Calculated properties

Crystal  Symmetry  lab value  Theory  Remark  Result
LaB2O4Cl  P-1  -  DFT (r2SCAN)  -  root-mean-square displacement of lanthanum atoms along a at 298 K 0.074 Å; rms displacement of La along the b axis at 298 K 0.075 Å; r.m.s. amplitude of thermal vibration of La along the c-axis at T = 298 K 0.087 Å; root-mean-square displacement of boron atoms along a at 298 K 0.070 Å; rms displacement of B along the b axis at 298 K 0.072 Å; r.m.s. amplitude of thermal vibration of B along the c-axis at T = 298 K 0.104 Å
Pb3 Se1 Te2  Cmmm, #65  -  DFT (PBEsol)  -  average volume per atom 29 Å3/atom
O8 Ra1 Re2  P-3m1, #164  -  r2SCAN+rVV10  -  ΔE(VB1–VB2) 0.00 eV
B2 CoSi  -  -  DFT (r2SCAN)  -  average volume per atom 11 Å3/atom
C1 O2  Pnma, #62  C1 O2 (Pa-3): volume 14.82 Å³/atom (150 K, diffraction)  r2SCAN+D3(BJ)  doubtful  average volume per atom 14 Å3/atom
Ba4 Mg1 N6 Si2  Fddd, #70  -  r2SCAN+rVV10  -  magnetic moment per atom 0.0 μB/atom
Ga1 Lu1 Ni1  Pnma, #62  -  DFT (r2SCAN)  -  formation energy -0.7 eV/atom
Bi2 Mo1 O8 Sb1  Cmmm, #65  -  r2SCAN+U  -  number of 6s electrons per bismuth atom in filled states 1.8; DOS-weighted average of E − E_VBM over occupied Bi 6s states -8.48 eV; number of 6p electrons per bismuth atom in filled states 1.2; DOS-weighted average of E − E_VBM over occupied Bi 6p states -4.81 eV; number of 4d electrons per molybdenum atom in filled states 3.5; DOS-weighted average of E − E_VBM over occupied Mo 4d states -4.41 eV